| compound | cell volume V, experimental |
|---|---|
| SnS (Pnma, Z = 4, diffraction) | 194.5 Å³, or 24.31 Å³ per atom |
| LiCd (NaTl type (B32), Fd-3m, 16 atoms per cell) | 300.9 Å³, or 18.81 Å³ per atom |
| TmCoO3 (Pnma, Z = 4, diffraction) | 202.5 Å³, or 10.13 Å³ per atom |
| C15H19S6 (P-1, Z = 2, 294 K, diffraction) | 906 Å³, or 11.32 Å³ per atom |
| Na2MgB4H20N4 (I41/a, Z = 4, 298 K, diffraction) | 1127 Å³, or 9.09 Å³ per atom |
| MnO (face-centred cubic, Fm-3m, 8 atoms per cell) | 87.23 Å³, or 10.90 Å³ per atom |
| CaF2 (fluorite, Fm-3m, Z = 4) | 163.7 Å³, or 13.64 Å³ per atom |
| Cs3NiO2 (P42/mnm, Z = 2, 298 K, powder X-ray diffraction) | 334.6 Å³, or 27.89 Å³ per atom |
| Cu2MnSn (L2_1, Fm-3m, 16 atoms per cell) | 232.6 Å³, or 14.54 Å³ per atom |
| LiVSi2O6 (P21/c, 40 atoms per cell, 113 K, diffraction) | 409.6 Å³, or 10.24 Å³ per atom |
| Mg3N2 (cubic, Ia-3, 80 atoms per cell) | 985.1 Å³, or 12.31 Å³ per atom |
| BaAs2 (Pc, Z = 6, diffraction) | 521.7 Å³, or 28.99 Å³ per atom |
| Na5GeAs3 (P21/c, 36 atoms per cell, diffraction) | 847 Å³, or 23.53 Å³ per atom |
| LaSb2 (Cmce, 24 atoms per cell, 300 K, synchrotron powder X-ray diffraction) | 730.1 Å³, or 30.42 Å³ per atom |
| CuMn2O4 (spinel, Fd-3m, Z = 8, powder, XRD) | 573.4 Å³, or 10.24 Å³ per atom |
| La6P17Pd6 (I-43m, 58 atoms per cell, diffraction) | 1128 Å³, or 19.46 Å³ per atom |
| Te (hexagonal (trigonal symmetry), P3121, 3 atoms per cell) | 101.4 Å³, or 33.78 Å³ per atom |
| Li2MgTl (Fm-3m, 16 atoms per cell, diffraction) | 313.9 Å³, or 19.62 Å³ per atom |
| Y3Ga3In2O12 (garnet, Ia-3d, Z = 8) | 1973 Å³, or 12.33 Å³ per atom |
| UO3 (α, P-3m1, Z = 1) | 56.78 Å³, or 14.20 Å³ per atom |
| SiP2 (cubic pyrite-type, Pa-3, Z = 4, powder X-ray diffraction) | 185.6 Å³, or 15.47 Å³ per atom |
| LaRhIn (Fe2P type, P-62m, 9 atoms per cell) | 207.1 Å³, or 23.01 Å³ per atom |
| Ba2YRuO6 (Fm-3m, Z = 4, diffraction) | 579.9 Å³, or 14.50 Å³ per atom |
| YRu4B4 (I41/acd, 72 atoms per cell, single crystal, 293 K, single-crystal X-ray diffraction) | 830.4 Å³, or 11.53 Å³ per atom |